Calculated properties

Experimentally, K3Ta2AsS11 (Cc) has an optical gap of 2.21 eV (powder, electronic absorption spectroscopy). With r2SCAN with independent particles and HSE06's gap, where absorption reaches 1 per μm, we obtain for K3Ta2AsS11 (No. 9) (single point on the r2SCAN geometry) (remark: by direct transitions alone, 0.08 eV above the indirect gap) a calculated optical energy gap of 2.86 eV. In experiments on LiGaS2 (Pna21), the band gap is 4.15 eV. Calculations on orthorhombic lithium gallium disulfide (single point on the r2SCAN geometry) with G0W0 and the Bethe-Salpeter equation, for the lowest exciton, which may be dark or indirect yield a calculated optical energy gap of 4.64 eV. Measurements on Ti3O5(OH)2 (layered trititanate, C2/m) find a band gap of 3.65 eV (nanostructure, UV-vis diffuse reflectance). Calculations on protonated trititanate (No. 12) (after r2SCAN+rVV10 structural relaxation) with r2SCAN+rVV10 with independent particles and HSE06's gap, where absorption reaches 1 per μm (remark: by direct transitions alone, 0.06 eV above the indirect gap) yield a calculated optical energy gap of 4.84 eV.